ClCu3I2 [Imm2, no. 44]
functional: r²SCAN
minimum optical phonon frequency ω_min at the Γ point (imaginary modes negative): 40.43 cm-1

In4P2AsSb [P3m1], -3% biaxial strain in the (0001) plane, other dimensions held
functional: GGA-PBEsol
minimum optical phonon frequency ω_min at the Γ point (imaginary modes negative): 23.29 cm-1

aluminum orthotantalate [P2/c, no. 13]
functional: r²SCAN
minimum optical phonon frequency ω_min at the Γ point (imaginary modes negative): 122.4 cm-1
lattice thermal conductivity at 300 K, averaged over x, y and z: 11.67 W/m·K
directionally averaged lattice thermal conductivity at 300 K without isotope scattering: 11.68 W/m·K
experimental value: AlTaO4 (C2/m): thermal conductivity = 3.9 W/(m K) (polycrystal, 94.5% dense, 298 K, laser flash with DSC heat capacity)

MgS2Se4Zn5 [Cm, no. 8], uniaxial strain ε = -1% along [001]
functional: r²SCAN
minimum optical phonon frequency ω_min at the Γ point (imaginary modes negative): 49.74 cm-1
direction-averaged optical dielectric constant: 5.651
polarization-averaged long-wavelength refractive index: 2.377

PtAl4Ga [P4/mmm]
functional: GGA-PBEsol
minimum optical phonon frequency ω_min at the Γ point (imaginary modes negative): 110.6 cm-1

Ga3GeMg6Si2 [C2, no. 5], (001)-plane biaxial strain: -2.4%
functional: GGA-PBEsol
minimum optical phonon frequency ω_min at the Γ point (imaginary modes negative): 75.15 cm-1

InRbS2 [I-4m2, no. 119]
functional: r²SCAN
minimum optical phonon frequency ω_min at the Γ point (imaginary modes negative): 66.10 cm-1
lattice thermal conductivity at 300 K, averaged over x, y and z: 2.731 W/m·K
κL (⊥ c, 300 K): 3.355 W/m·K
c-axis component of the lattice thermal conductivity tensor at 300 K: 1.484 W/m·K
directionally averaged lattice thermal conductivity at 300 K without isotope scattering: 2.750 W/m·K

I4K2Se [I4/mmm, no. 139]
functional: DFT-LDA
minimum optical phonon frequency ω_min at the Γ point (imaginary modes negative): 32.19 cm-1
direction-averaged optical dielectric constant: 5.231
polarization-averaged long-wavelength refractive index: 2.287

Ta6C5 [C2/m], -2% biaxial strain in the (001) plane
functional: SevenNet-l3i5 (machine-learned potential)
minimum optical phonon frequency ω_min at the Γ point (imaginary modes negative): 92.31 cm-1

Al4PtRu3 [Pmmm, no. 47]
functional: PET-OMat-S (machine-learned potential)
minimum optical phonon frequency ω_min at the Γ point (imaginary modes negative): 93.99 cm-1

Mg3RhSc4 [P4/mmm, no. 123]
functional: GGA-PBEsol
minimum optical phonon frequency ω_min at the Γ point (imaginary modes negative): 63.12 cm-1

CdGaPt2 [P4/mmm, no. 123]
functional: PET-OMat-S (machine-learned potential)
minimum optical phonon frequency ω_min at the Γ point (imaginary modes negative): 56.26 cm-1

CuGaHg2Te4 [I-4, no. 82]
functional: PET-OMat-S (machine-learned potential)
minimum optical phonon frequency ω_min at the Γ point (imaginary modes negative): 27.19 cm-1
lattice thermal conductivity at 300 K, averaged over x, y and z: 1.293 W/m·K
κL (⊥ c, 300 K): 1.308 W/m·K
c-axis component of the lattice thermal conductivity tensor at 300 K: 1.262 W/m·K
directionally averaged lattice thermal conductivity at 300 K without isotope scattering: 1.297 W/m·K

AuBaGe [P-6m2, no. 187]
functional: GGA-PBEsol
minimum optical phonon frequency ω_min at the Γ point (imaginary modes negative): 69.43 cm-1

Ba4Zn [I4/m, no. 87]
functional: PET-OMat-S (machine-learned potential)
minimum optical phonon frequency ω_min at the Γ point (imaginary modes negative): 39.28 cm-1

H-phase AlNTi2, (0001)-plane biaxial strain: +1%
functional: CHGNet 0.3.0 (machine-learned potential)
minimum optical phonon frequency ω_min at the Γ point (imaginary modes negative): 38.85 cm-1

Cl6Rb3Y [R-3, no. 148]
functional: SevenNet-0 (machine-learned potential)
minimum optical phonon frequency ω_min at the Γ point (imaginary modes negative): 22.37 cm-1

Na2AgAs [Cmcm]
functional: r²SCAN
minimum optical phonon frequency ω_min at the Γ point (imaginary modes negative): 62.11 cm-1
lattice thermal conductivity at 300 K, averaged over x, y and z: 1.458 W/m·K
directionally averaged lattice thermal conductivity at 300 K without isotope scattering: 1.460 W/m·K

HfS5SeTa2 [P3m1, no. 156]
functional: r2SCAN+D3(BJ)
minimum optical phonon frequency ω_min at the Γ point (imaginary modes negative): 21.31 cm-1

SnGe3Si6 [I-4m2], -3% uniaxial strain along [110], other dimensions held
functional: r²SCAN
minimum optical phonon frequency ω_min at the Γ point (imaginary modes negative): 67.82 cm-1

scandium orthoniobate [Cmc21, no. 36]
functional: r²SCAN
minimum optical phonon frequency ω_min at the Γ point (imaginary modes negative): 56.62 cm-1
direction-averaged optical dielectric constant: 4.779
polarization-averaged long-wavelength refractive index: 2.186

MoSe4V [P-6m2, no. 187]
functional: r2SCAN+rVV10
minimum optical phonon frequency ω_min at the Γ point (imaginary modes negative): 24.31 cm-1

Ni3SiZn3 [R-3m, no. 166]
functional: PET-OMat-S (machine-learned potential)
minimum optical phonon frequency ω_min at the Γ point (imaginary modes negative): 63.51 cm-1

GeMoO2 [R-3m, no. 166], uniaxial strain ε = -3% along [11-20]
functional: SevenNet-0 (machine-learned potential)
minimum optical phonon frequency ω_min at the Γ point (imaginary modes negative): 69.33 cm-1

Ag2F6GaHg [C2/m, no. 12]
functional: GGA-PBEsol
minimum optical phonon frequency ω_min at the Γ point (imaginary modes negative): 36.39 cm-1

Ag2ZnGeTe4 [I-4]
functional: GGA-PBEsol
minimum optical phonon frequency ω_min at the Γ point (imaginary modes negative): 28.56 cm-1
lattice thermal conductivity at 300 K, averaged over x, y and z: 2.071 W/m·K
κL (⊥ c, 300 K): 2.103 W/m·K
directionally averaged lattice thermal conductivity at 300 K without isotope scattering: 2.084 W/m·K

AgSeTl [Pnma, no. 62], (010)-plane biaxial strain: -2.4%
functional: GGA-PBEsol
minimum optical phonon frequency ω_min at the Γ point (imaginary modes negative): 23.37 cm-1

Te [P3121], +3% shear strain between [0001] and [1-100]
functional: HSE
minimum optical phonon frequency ω_min at the Γ point (imaginary modes negative): 82.13 cm-1

NbNi2V3 [Fmm2, no. 42]
functional: HSE
minimum optical phonon frequency ω_min at the Γ point (imaginary modes negative): 103.4 cm-1

HfV2Al4 [I4/mmm]
functional: HSE03+SOC
minimum optical phonon frequency ω_min at the Γ point (imaginary modes negative): 99.59 cm-1

LaBiRuAlO6 [R3]
functional: MACE-MPA-0 (machine-learned potential)
minimum optical phonon frequency ω_min at the Γ point (imaginary modes negative): 84.13 cm-1

NaMgBO3 [P-1]
functional: r²SCAN
minimum optical phonon frequency ω_min at the Γ point (imaginary modes negative): 129.6 cm-1
direction-averaged optical dielectric constant: 2.551
polarization-averaged long-wavelength refractive index: 1.597